First-principles data

rubidium borohydride (RbBH₄) (#137) was studied in r²SCAN, where its theoretical density equals 2.01 g/cm3, its energy relative to competing phases equals -123 meV/atom and its E_coh equals 3.17 eV/atom. In the lab, RbBH4 (fcc, Fm-3m) shows a density of 1.919 g/cm³. LiAlTe2 (I-42d) was studied in PBEsol, where its B_0 equals 30 GPa. rubidium hydroxide (RbOH) (#36) was studied in r2SCAN+rVV10, where its theoretical density equals 3.72 g/cm3 and its energy relative to competing phases equals -194 meV/atom. Experimentally, RbOH (orthorhombic) has a density of 3.2 g/cm³ (298 K). Within r2SCAN+U, chromium antimonate (CrSbO₄) (#109) is found to have a largest local moment of 2.41 Bohr magnetons, a volume magnetization μ_0M of 0.00 T and a magnetic energy difference ΔE = E_other − E_FM (lowest-energy other order) of -9 meV per magnetic atom. the sodium actinium sulfide NaAcS₂ (#194) was studied in r²SCAN, where its mean atomic volume equals 28.4 Å3/atom. Within r²SCAN, the yttrium gallium sulfide YGaS₂ (#166) is found to have an E_form of -1.52 eV/atom. gamma′-Pt₃Al was studied in r2SCAN+rVV10, where its mean atomic volume equals 14.6 Å3/atom. brucite (MgH₂O₂) (+3% biaxial strain parallel to (0001)) was studied in PBE+D3(BJ), where its mean atomic volume equals 8.3 Å3/atom. Experimentally, unstrained MgH2O2 (P-3m1) has a volume of 8.20 Å³/atom (diffraction).